DFT results

Task: estimate the DFT (PBEsol) result for AlIn2P2Sb in I-4m2.
Answer: lowest q = 0 optical phonon frequency ν_opt (minus sign if imaginary) 39.73 cm-1, directionally averaged lattice thermal conductivity κL at room temperature 9.110 W/(m·K), in-plane (⊥ c) lattice thermal conductivity at room temperature 11.34 W/(m·K), κL,c(300 K) 4.656 W/(m·K) and orientation-averaged phonon thermal conductivity at room temperature for isotopically pure material 9.133 W/(m·K)

Q: What does optB88-vdW give for Ga in Cmce?
A: The lowest q = 0 optical phonon frequency ν_opt (minus sign if imaginary) is 44.59 cm-1.

Task: estimate the DFT (PBEsol) result for Al2InAs3 in I-4m2.
Answer: lowest q = 0 optical phonon frequency ν_opt (minus sign if imaginary) 60.53 cm-1, directionally averaged lattice thermal conductivity κL at room temperature 18.56 W/(m·K), in-plane (⊥ c) lattice thermal conductivity at room temperature 21.57 W/(m·K) and orientation-averaged phonon thermal conductivity at room temperature for isotopically pure material 18.59 W/(m·K)

Q: What does DFT (PBEsol) give for a sheet of GaTe?
A: The lowest q = 0 optical phonon frequency ν_opt (minus sign if imaginary) is 43.27 cm-1.

Q: What does DFT (PBEsol) give for AlGa2NAs2 in I-4m2 ((001) in-plane biaxial strain of -1%)?
A: The lowest q = 0 optical phonon frequency ν_opt (minus sign if imaginary) is 68.67 cm-1.

Q: What does PET-OMAD-S (machine-learned potential) give for Nb2TaTiC4 in I-4m2?
A: The lowest q = 0 optical phonon frequency ν_opt (minus sign if imaginary) is 141.4 cm-1.

Task: estimate the MACE-MPA-0 (machine-learned potential) result for Mo2Ti2CN in I-4m2.
Answer: lowest q = 0 optical phonon frequency ν_opt (minus sign if imaginary) 100.3 cm-1

Task: estimate the DFT (PBEsol) result for C in Fd-3m (-1% biaxial strain in the (001) plane).
Answer: lowest q = 0 optical phonon frequency ν_opt (minus sign if imaginary) 1324 cm-1, directionally averaged lattice thermal conductivity κL at room temperature 2564 W/(m·K), in-plane (⊥ c) lattice thermal conductivity at room temperature 2550 W/(m·K), κL,c(300 K) 2592 W/(m·K) and orientation-averaged phonon thermal conductivity at room temperature for isotopically pure material 3507 W/(m·K)
Experiment gives unstrained C (Fd-3m) a thermal conductivity of 2200 W/(m K) (300 K). Experiment gives unstrained C (diamond, Fd-3m) a thermal conductivity of 2000 W/(m K) (293 K).

Task: estimate the DFT (PBEsol) result for beta-AgLi in Pm-3m (uniaxial [110] strain of -1%).
Answer: lowest q = 0 optical phonon frequency ν_opt (minus sign if imaginary) 336.0 cm-1

Q: What does DFT (r2SCAN) give for Ag4OS in P-43m?
A: The lowest q = 0 optical phonon frequency ν_opt (minus sign if imaginary) is 23.06 cm-1.

Task: estimate the vdW-DF-C09 result for Al2CuAg in P-6m2.
Answer: lowest q = 0 optical phonon frequency ν_opt (minus sign if imaginary) 78.41 cm-1

Task: estimate the DFT (PBEsol) result for Bi2O2S in P-3m1.
Answer: lowest q = 0 optical phonon frequency ν_opt (minus sign if imaginary) 70.61 cm-1

Task: estimate the EAM (force field) result for Al5Ni in P4/mmm.
Answer: lowest q = 0 optical phonon frequency ν_opt (minus sign if imaginary) 82.03 cm-1

Task: estimate the DFT (PBEsol) result for GaAl2SbP2 in P3m1.
Answer: lowest q = 0 optical phonon frequency ν_opt (minus sign if imaginary) 51.63 cm-1

Q: What does PET-OMAD-S (machine-learned potential) give for YC2 in P6/mmm (remark: doubtful: it relaxed to a cell whose proportions differ from the given one's by over 8%)?
A: The lowest q = 0 optical phonon frequency ν_opt (minus sign if imaginary) is 305.2 cm-1.

Task: estimate the PET-OMat-S (machine-learned potential) result for AlAgCoAs in Pm.
Answer: lowest q = 0 optical phonon frequency ν_opt (minus sign if imaginary) 50.11 cm-1

Task: estimate the DFT (PBE) result for stannite-type SnZnAg2S4 (strained +3.6% in shear between [110] and [001]).
Answer: lowest q = 0 optical phonon frequency ν_opt (minus sign if imaginary) 44.34 cm-1

Q: What does DFT (r2SCAN) give for Li5Ba in P6/mmm?
A: The lowest q = 0 optical phonon frequency ν_opt (minus sign if imaginary) is 69.14 cm-1, the ρph(300 K) in the ab plane is 40.59 micro-ohm cm, the phonon contribution to the c-axis resistivity at room temperature is 21.44 micro-ohm cm and the average distance an electron travels between collisions at room temperature is 5.627 nm.

Q: What does PET-MAD-S 1.6+D3(BJ) (machine-learned potential) give for 2H-SiC in P63mc (at 1.5 GPa)?
A: The lowest q = 0 optical phonon frequency ν_opt (minus sign if imaginary) is 261.2 cm-1, the directionally averaged lattice thermal conductivity κL at room temperature is 524.6 W/(m·K), the in-plane (⊥ c) lattice thermal conductivity at room temperature is 559.0 W/(m·K), the κL,c(300 K) is 455.8 W/(m·K) and the orientation-averaged phonon thermal conductivity at room temperature for isotopically pure material is 581.0 W/(m·K).
In experiments on SiC (6H, P63mc), the thermal conductivity is 4.9 W/(cm K) (293 K, doping 1e17 cm-3). In experiments on SiC (6H, P63mc) at ambient pressure, the thermal conductivity is 273 W/(m K) (single crystal, along c, 300 K, semi-insulating). In experiments on SiC (α, P63mc) at ambient pressure, the thermal conductivity is 490 W/(m K) (in the basal plane).

Task: estimate the DFT (PBEsol) result for Al2RhTi in P4/mmm.
Answer: lowest q = 0 optical phonon frequency ν_opt (minus sign if imaginary) 146.8 cm-1, ρph(300 K) in the ab plane 20.91 micro-ohm cm, phonon contribution to the c-axis resistivity at room temperature 34.56 micro-ohm cm, electron-phonon mass enhancement parameter λ 0.493 and average distance an electron travels between collisions at room temperature 5.402 nm

Task: estimate the DFT (r2SCAN) result for AuPd2In in P3m1.
Answer: lowest q = 0 optical phonon frequency ν_opt (minus sign if imaginary) 49.97 cm-1

Task: estimate the PET-OMAD-S (machine-learned potential) result for MoB in Cmcm (on the lattice of NbB).
Answer: lowest q = 0 optical phonon frequency ν_opt (minus sign if imaginary) 177.2 cm-1

Q: What does DFT (r2SCAN) give for LiHf2 in I4/mmm?
A: The lowest q = 0 optical phonon frequency ν_opt (minus sign if imaginary) is 130.4 cm-1.

Q: What does DFT (PBEsol) give for ordered Hf0.25Zr0.5Ti0.25N in I-4m2?
A: The lowest q = 0 optical phonon frequency ν_opt (minus sign if imaginary) is 150.9 cm-1, the ρph(300 K) in the ab plane is 18.47 micro-ohm cm, the phonon contribution to the c-axis resistivity at room temperature is 19.04 micro-ohm cm, the electron-phonon mass enhancement parameter λ is 0.836 and the average distance an electron travels between collisions at room temperature is 3.911 nm.